CaCo3Si4O12 in P1, no. 1 was studied in r2SCAN+U, where its electron effective mass along a equals 12 m0.
Within r2SCAN+rVV10, Na2Pb3ThS6 in C2/m is found to have a sulfur 3p occupation number per atom of 4.8 and a band center ε_3p − E_VBM of occupied S states of -2.08 eV.
a Pmn21 Cu2HgSiS4(110)/P63mc ZnO(10-10) junction was studied in r2SCAN+rVV10, where its work of separation equals 0.561 J/m², its closest atomic contact across the interface equals 2.08 Å and its interface dipole equals 0.114 eV.
Within r2SCAN+rVV10, CsSb2S4 in P-1, no. 2 (T = 300 K) is found to have a median free path of the heat carriers of 19 nm, a median group speed of heat-conducting phonon modes of 1.7 km/s and a median relaxation time of heat-carrying phonons of 10 ps.
Within r2SCAN+U+rVV10 shifted to the HSE06 gap, Mn2PdO6 in P-31m, no. 162 is found to have a RI (long-wavelength limit) of 2.62, a high-frequency relative permittivity of 6.87, a n(589 nm) of 2.80, a birefringence in the long-wavelength limit of 0.610, an optical birefringence at 589 nm of 0.722 and a V_d of 11.
Within r2SCAN + SOC, electrons in BaGaSbO5 in C2/c, no. 15 is found to have a Seebeck coefficient S at T = 600 K and doping concentration 1e+18 cm⁻³ of -446 μV K⁻¹, a Seebeck coefficient S at T = 600 K and doping concentration 1e+19 cm⁻³ of -252 μV K⁻¹ and a Seebeck coefficient S at T = 600 K and doping concentration 1e+20 cm⁻³ of -93 μV K⁻¹.
Al_i in melt-quenched amorphous HfSiO4 (site-to-site average) was studied in HSE06 (remark: this method missed its lab check; a learned potential made the glass; only 3 of 6 sites gave a value), where its E_t − E_V, vertical transition +2 → +1 equals 5.05 eV and its energy separation from the vertical +2 → +1 level up to the conduction band edge equals 0.86 eV.
NiPd3Sb2 in Cmc21 was studied in r²SCAN, where its Ni 3d PDOS at E_F (states/eV/Ni atom) equals 0.29, its Pd 4d PDOS at E_F (states/eV/Pd atom) equals 0.16, its Sb 5s PDOS at E_F (states/eV/Sb atom) equals 0.053 and its Sb 5p PDOS at E_F (states/eV/Sb atom) equals 0.28.
O_i in ordered Sr0.5Ca0.5CO3 in Pmc21, no. 26 was studied in r2SCAN with HSE06 band edges, where its zero-phonon line (ZPL) for electron capture at q = -1 equals 4.10 eV, its relaxation energy for electron capture in charge state -1 equals 1.53 eV, its mean energy of the phonons coupled to electron capture by a center of charge -1 equals 78 meV, its lower limit on the Huang–Rhys factor for electron capture by a center of charge -1 equals 19.6, its classical ΔE_b for nonradiative electron capture at charge -1 equals 1.08 eV and its luminescence band maximum for radiative capture of an electron by the defect with charge -1 equals 2.57 eV.
Within r²SCAN, La2Ni9Al16 in Immm, no. 71 is found to have an E_form of -0.6 eV per atom.
When undoped LaNbO4 (monoclinic fergusonite, C2/c) is measured, the band gap is 4.35 eV (powder, UV-vis diffuse reflectance). Within HSE06, V_La[0] in LaNbO4 in P21, no. 4 (supercell of 24 atoms) is found to have a calculated widest band gap in the vicinity of the Fermi level of 2.165 eV, a calculated energy of the lowest unoccupied state relative to the highest occupied state of 2.165 eV, a net spin magnetization integrated over the cell of 3 Bohr magnetons and a maximum local spin moment of 0.792 Bohr magnetons.
Within r²SCAN, Ag3ZnGa6 in P-3m1, no. 164 is found to have an electric field gradient V_zz at Zn of -3.07 ×10²¹ V/m², a Zn quadrupolar asymmetry parameter η_Q of 0.00, a magnitude of the Zn quadrupole coupling constant of 9.05 MHz and a highest nuclear quadrupole resonance frequency of zinc of 2.72 MHz.
La8CoNi2Ru in P2/m, no. 10 was studied in r²SCAN, where its reflectance (λ = 450 nm) equals 52 %, its reflectance (λ = 550 nm) equals 53 %, its reflectance (λ = 633 nm) equals 52 % and its reflectance (λ = 650 nm) equals 52 %.
ordered In0.25Ga0.75P0.25Sb0.75 in P3m1, no. 156 was studied in r²SCAN, where its unit-cell edge length a equals 4.281 Å, its c equals 14.20 Å, its volumetric mass density equals 5.306 g/cm3 and its average nearest-neighbor distance equals 2.577 Å.
The (10-10) surface plane of Ba3Fe2WO9 in P63mc, no. 186 (terminated by BaO (out of Ba2FeWO2), with 2 O, BaFeWO (out of Ba2FeWO2) and 4 O beneath, from the bulk band edges) was studied in r2SCAN+U, where its surface electron affinity χ equals 1.9 eV.
Within r2SCAN+rVV10 and r2SCAN, Ag3TaTe2Se2 in Cmm2 is found to have a wavenumber of the most intense infrared band of 253 cm^-1, an infrared intensity I_IR of the strongest IR-active phonon of 66.7 km/mol, a total IR intensity of 182 km/mol and a frequency of the highest polar LO mode of 258 cm^-1.
AlMo2(BO3)3 in C2/c, no. 15 was studied in r2SCAN+U, where its volumetric mass density equals 4.65 g/cm3 and its formation energy with respect to competing phases equals 25 meV per atom.
Within HSE06, VTiCN in R3m (at 2.5 GPa) is found to have a lowest q = 0 optical phonon frequency ν_opt (minus sign if imaginary) of 199.4 cm^-1.
CaTa2N4 in Cmcm was studied in r²SCAN, where its electron effective mass equals 0.61 m0.
TmZr2Te3 in P-62m, no. 189 was studied in r2SCAN+rVV10, where its compression modulus equals 91 GPa.
Within r2SCAN+rVV10, Sr2ScO3Br in P4/nmm, no. 129 is found to have a mean atomic volume of 17 Å3/atom.
Within r2SCAN+rVV10, Rb3CeDy2S6 in C2/m, no. 12 (remark: 4f levels left out) is found to have an E_above_hull of 4 meV per atom, a volumetric mass density of 4.56 g/cm3 and a net magnetic moment excluding Dy 4f moments of 0.00 μB per formula unit.
In experiments on AuSe (C2/m), a = 8.363 Å (powder X-ray diffraction, on the paper's own axes). Within r2SCAN+D3(BJ), beta-AuSe in C2/m (+1.5% uniaxial strain along [001]) is found to have a unit-cell edge length a of 8.253 Å, a lattice parameter b of 3.680 Å, a c of 6.450 Å, a volumetric mass density of 9.729 g/cm3, an average nearest-neighbor distance of 2.448 Å and a shortest Se–neighbor distance in the first coordination shell of 2.431 Å.
W6GeSi2 in P-62m was studied in PBEsol, where its lowest q = 0 optical phonon frequency ν_opt (minus sign if imaginary) equals 42.12 cm^-1.